Computed values

1. rocksalt TiN, pressure: 4.5 GPa: GGA-PBEsol atomic volume 9.2 Å3/atom; vs experimental value: TiN (Fm-3m) at ambient pressure: volume 9.49 Å³/atom (diffraction)
2. ZnTe (space group F-43m): GGA-PBEsol electron effective mass m* 0.08 m₀; vs experimental value: electron mass 0.122 m_e (cubic)
3. SrZn₂N₂ (space group P3̄m1): GGA-PBE atomic volume 13.8 Å3/atom
4. ordered Ga₀.₂₅Al₀.₇₅Sb (space group I4̄2m): WC electron effective mass m* 0.14 m₀
5. ordered Ga₀.₅Al₀.₅N (space group P3m1), (112̄0) face, film 7.9 angstroms in thickness: r2SCAN+D3(BJ) surface ionization energy 5.93 eV
6. MgSb (space group P6₃/mmc): r²SCAN atomic volume 26.0 Å3/atom
7. MgGeN₂ (space group R3̄m): GGA-PBEsol lowest ω_opt(Γ) (< 0 if imaginary) 213.6 cm^-1, κl,avg (300 K) 18.44 W/(m K), lattice thermal conductivity κ⊥ (normal to c) at room temperature 20.26 W/(m K), lattice thermal conductivity in the c direction at room temperature 14.81 W/(m K), direction-averaged lattice contribution to the thermal conductivity at room temperature with every element isotopically pure 19.41 W/(m K)
8. SrNiAsH2 (space group P-6m2): r²SCAN heat of formation -0.58 eV atom⁻¹
9. SnSe (space group P2₁/m): HSE computed smallest valence-to-conduction band separation at the same k-point 0.78 eV; vs experimental value: SnSe (orthorhombic, Pnma): smallest direct gap 1.2 eV (300 K)
10. Li4ZnF6 (space group P-31m): r²SCAN heat of formation -2.97 eV atom⁻¹
11. K₄SrSe₂F₂ (space group P4/mmm), +2.4% [001] uniaxial strain: PBE0@PBE computed VBM–CBM gap 2.88 eV
12. GeF₃ (space group P2₁/c): r2SCAN, an upper bound stabilisation energy of the polar phase relative to the non-polar reference 0.0 meV per atom, energy barrier for polarization reversal 0.0 meV per atom
13. InGaN2 (space group R3m): GGA-PBEsol ΘD (elastic) 457.6 K
14. MgFeH₄ (space group Cmcm): r²SCAN computed smallest valence-to-conduction band separation at the same k-point 1.06 eV
15. AgInTe2 (space group I-42d): GGA-PBEsol shear modulus (VRH average) 14.39 GPa, VRH Young's modulus 38.96 GPa, second-order elastic constant C11 56.06 GPa, second-order elastic constant C12 38.62 GPa, second-order elastic constant C13 38.61 GPa, second-order elastic constant C33 55.90 GPa
16. MnFeO₃ (space group C2): r2SCAN+U maximal altermagnetic spin-splitting energy 0.23 eV, mean altermagnetic spin-splitting energy ⟨ΔE⟩ 0.054 eV, E(lowest non-altermagnetic order) − E(lowest altermagnetic order) 27.0 meV per magnetic atom
17. ordered Sc₀.₅Ga₀.₅N (space group R3̄m), pressure: 4 GPa: TASK computed lowest direct bandgap 3.837 eV
18. Y4BiO4Cl (space group C2/m): r2SCAN+rVV10 ρ 5.84 g/cm^3, E_compound − E_competing phases 29 meV per atom, E_coh 6.48 eV atom⁻¹
19. V2SbTe (space group Pmm2), double counting: fixed, kelvin: 600: PBEsol+DMFT at 600 K with a fixed double counting DMFT magnetic-ion character of the band-edge states (lesser of the two edge values, 0 if there is no gap or a broad band defines it) 0.0 %
20. MnCoRh₂ (space group Fm3̄m): r²SCAN ρ 9.91 g/cm^3, E_coh 4.87 eV atom⁻¹, Fermi-level density of states 0.882 per eV per atom
21. cubic AlAs: GGA-PBEsol κl,avg (300 K) 73.16 W/(m K), direction-averaged lattice contribution to the thermal conductivity at room temperature with every element isotopically pure 73.16 W/(m K); vs experimental value: thermal conductivity 0.8 W/(cm K), or 80 W/(m K) (zincblende)
22. ZnCN₂ (space group I4̄2d): r2SCAN+rVV10 frequency of the softest optical mode at the Brillouin-zone center 55 cm^-1, ω_max(Γ) with LO–TO splitting 2238 cm^-1, average frequency of the IR-active modes 224 cm^-1
23. FeNiF4 (space group Cmmm), (010) surface, 13.4 Å film: PET-OMat-S (machine-learned potential) surface energy σ 0.59 J/m^2
24. Cu3Au-type NbIr₃: GGA-PBE lowest ω_opt(Γ) (< 0 if imaginary) 131.7 cm^-1